Computed values

DFT-r2SCAN gives C15 TbMn2 [Fd-3m] an E_hull of 0.0 meV per atom, a D(EF) of 0.71 per eV per atom, a bare Sommerfeld coefficient of 5.01 mJ/(mol K²), a mass per unit volume of 7.39 g cm⁻³ and a non-4f contribution to the total magnetic moment of 0.00 μB per formula unit.
DFT-r2SCAN predicts that Ti3Pt4Sb4 [I-42m] has an entropy of lattice vibrations at 50 K of 41 J/(mol K), an entropy of lattice vibrations at 100 K of 129 J/(mol K), an entropy of lattice vibrations at 200 K of 276 J/(mol K), an entropy of lattice vibrations at 298 K of 376 J/(mol K), an entropy of lattice vibrations at 600 K of 562 J/(mol K) and an entropy of lattice vibrations at 1000 K of 701 J/(mol K).
Experiment gives ZnO (zincite, P63mc) a standard entropy of 43.64 J/(mol K) (298 K). DFT-r2SCAN gives zincblende zinc(II) oxide (ZnO) an entropy of lattice vibrations at 50 K of 3.6 J/(mol K), an entropy of lattice vibrations at 100 K of 12.4 J/(mol K), an entropy of lattice vibrations at 200 K of 29.8 J/(mol K), an entropy of lattice vibrations at 298 K of 44.2 J/(mol K), an entropy of lattice vibrations at 600 K of 75.0 J/(mol K) and an entropy of lattice vibrations at 1000 K of 99.4 J/(mol K).
DFT-r2SCAN gives Nd3Ir4Ge13 [Pm-3n] (remark: 4f levels left out) an E_hull of 77 meV per atom, a D(EF) of 0.37 per eV per atom, a bare Sommerfeld coefficient of 17.4 mJ/(mol K²), a mass per unit volume of 9.49 g cm⁻³ and a formation energy with SOC of -0.499 eV per atom.
r2SCAN+rVV10 predicts that half-Heusler LiCdSb has a constant-volume heat capacity at 50 K of 28.5 J/(mol K), a constant-volume heat capacity at 100 K of 51.0 J/(mol K), a constant-volume heat capacity at 200 K of 66.6 J/(mol K), a constant-volume heat capacity at 298 K of 70.8 J/(mol K), a constant-volume heat capacity at 600 K of 73.8 J/(mol K) and a constant-volume heat capacity at 1000 K of 74.4 J/(mol K).
PBEsol+DMFT predicts that Y3Pd2Zn [P4/mmm] has a γ of 9.672 mJ/(mol K²).
Experimentally, InSb (F-43m) has a standard entropy of 86.2 J/(mol K) (298.15 K, evaluated compilation). r2SCAN+rVV10 gives zinc-blende InSb [F-43m] an entropy of lattice vibrations at 50 K of 17.2 J/(mol K), an entropy of lattice vibrations at 100 K of 38.6 J/(mol K), an entropy of lattice vibrations at 200 K of 68.4 J/(mol K), an entropy of lattice vibrations at 298 K of 87.4 J/(mol K), an entropy of lattice vibrations at 600 K of 121.6 J/(mol K) and an entropy of lattice vibrations at 1000 K of 147.0 J/(mol K).
DFT-r2SCAN gives Sr2Pd12Ga7 [P-6] an E_hull of 35 meV per atom, a cohesion energy of 4.17 eV per atom, a D(EF) of 0.33 per eV per atom, a bare Sommerfeld coefficient of 16.6 mJ/(mol K²) and a mass per unit volume of 9.03 g cm⁻³.
DFT-r2SCAN predicts that MnFeRhSi [F-43m] has an E_hull of 120 meV per atom, a cohesion energy of 4.92 eV per atom, a D(EF) of 0.37 per eV per atom, a bare Sommerfeld coefficient of 3.48 mJ/(mol K²) and a mass per unit volume of 8.23 g cm⁻³.
When CdO (NaCl type, Fm-3m) is measured, the heat capacity is 43.639 J/(mol K) (298.15 K). DFT-r2SCAN gives cadmium(II) oxide (CdO) [P63mc] a constant-volume heat capacity at 50 K of 14.0 J/(mol K), a constant-volume heat capacity at 100 K of 23.2 J/(mol K), a constant-volume heat capacity at 200 K of 36.4 J/(mol K), a constant-volume heat capacity at 298 K of 42.6 J/(mol K), a constant-volume heat capacity at 600 K of 47.8 J/(mol K) and a constant-volume heat capacity at 1000 K of 49.2 J/(mol K).
Experimentally, AlH3 (R-3c) has a heat capacity of 41.16 J/(mol K) (298.15 K, low-temperature calorimetry) and a standard entropy of 30 J/(mol K) (hexagonal, 298.15 K). DFT-r2SCAN predicts that α-alane (aluminium hydride) (AlH3) has a direction-averaged CLTE at 300 K of 8.464 ppm/°C, a linear thermal expansivity normal to the c-axis at 300 K of 11.48 ppm/°C, a linear thermal expansivity along c at 300 K of 2.440 ppm/°C, an average Grüneisen parameter at 300 K of 0.476, a constant-pressure heat capacity at 300 K of 38.192 J/(mol K) and a S_298.15 of 28.140 J/(mol K).
When NaH (Fm-3m) is measured, the standard entropy is 40 J/(mol K) (cubic, 298 K). r2SCAN+rVV10, harmonic gives sodium hydride (NaH) [Fm-3m] a first phonon band gap edge ratio from r2SCAN (upper/lower, 1 when there is no gap) of 2.25, a r2SCAN-calculated energy of zero-point motion of 84.2 meV per atom and a harmonic vibrational entropy at 298 K from r2SCAN of 36.8 J/(mol K).
DFT-r2SCAN gives K3Sc3SnS8 [R-3m] an entropy of lattice vibrations at 50 K of 36 J/(mol K), an entropy of lattice vibrations at 100 K of 134 J/(mol K), an entropy of lattice vibrations at 200 K of 316 J/(mol K), an entropy of lattice vibrations at 298 K of 448 J/(mol K), an entropy of lattice vibrations at 600 K of 699 J/(mol K) and an entropy of lattice vibrations at 1000 K of 888 J/(mol K).
DFT-r2SCAN predicts that Rb2Co3S4 [Ibam] has a constant-volume heat capacity at 50 K of 74.7 J/(mol K), a constant-volume heat capacity at 100 K of 137.7 J/(mol K), a constant-volume heat capacity at 200 K of 191.7 J/(mol K), a constant-volume heat capacity at 298 K of 207.9 J/(mol K), a constant-volume heat capacity at 600 K of 220.5 J/(mol K) and a constant-volume heat capacity at 1000 K of 223.2 J/(mol K).
r2SCAN, harmonic predicts that half-Heusler TiPtGe [F-43m] has a first phonon band gap edge ratio from r2SCAN (upper/lower, 1 when there is no gap) of 1.06, a r2SCAN-calculated energy of zero-point motion of 35.4 meV per atom and a harmonic vibrational entropy at 298 K from r2SCAN of 90.9 J/(mol K).
DFT-r2SCAN gives CaPtGaAl2 [I4mm] an E_hull of 38 meV per atom, a cohesion energy of 4.38 eV per atom, a D(EF) of 0.37 per eV per atom, a bare Sommerfeld coefficient of 4.35 mJ/(mol K²), a mass per unit volume of 6.21 g cm⁻³ and a formation energy with SOC of -0.815 eV per atom.